DFT results

At the LDA level, Hf3ZrN4 (P4/mmm) shows a cell volume per atom of 11.2 A^3/atom.

According to LDA, CuAu-ordered Ga0.5Al0.5N (ε_biax = +1.6% in the (001) plane) has a cell volume per atom of 10.8 A^3/atom.

At the HSE level, monoclinic BBaNaO3 (C2/m, no. 12) shows a cell volume per atom of 13.6 A^3/atom. In experiments on it, the volume is 13.51 Å³/atom (diffraction).

According to r²SCAN, orthorhombic BC2U2 (Cmcm, no. 63) has a cell volume per atom of 13.8 A^3/atom.

At the GGA-PBEsol level, rhombohedral magnesium germanium nitride (R3m, no. 160) shows a cell volume per atom of 12.0 A^3/atom.

At the LDA level, AlB2 (P6/mmm) shows a cell volume per atom of 8.3 A^3/atom.

According to LAK, trigonal CuInS2 (P3m1, no. 156) has a cell volume per atom of 20.2 A^3/atom. Experiment gives CuInS2 (I-42d) a volume of 21.22 Å³/atom (diffraction).

According to r2SCAN+rVV10, CsAuO2 (Cmcm) has a cell volume per atom of 23.7 A^3/atom.

According to r²SCAN, BaLa2MgO5 (I4/mcm) has a cell volume per atom of 15.4 A^3/atom.

According to PET-OMat-S (machine-learned potential), Ni3Sn2BiSb (Pm) (2 + 2 superlattice) has a cell volume per atom of 19.1 A^3/atom.

At the HSE level, InGa2P4H3 (Cmc21) shows a cell volume per atom of 18.5 A^3/atom.

According to r²SCAN, orthorhombic Co2Ge4ThTi (Immm, no. 71) has a cell volume per atom of 16.4 A^3/atom.

At the MACE-MPA-0 (machine-learned potential) level, cubic C3Ge5 (P-43m, no. 215) shows a cell volume per atom of 14.6 A^3/atom.

At the GGA-PBE level, orthorhombic cobalt monoboride (Pnma, no. 62) shows a cell volume per atom of 8.1 A^3/atom. Experimentally, CoB (Pnma) has a volume of 7.86 Å³/atom (diffraction).

At the r2SCAN+rVV10 level, monoclinic Al3SbSe4 (C2/m, no. 12) shows a cell volume per atom of 28.6 A^3/atom.

At the r²SCAN level, cubic OsU (Pm-3m, no. 221) shows a cell volume per atom of 19.7 A^3/atom.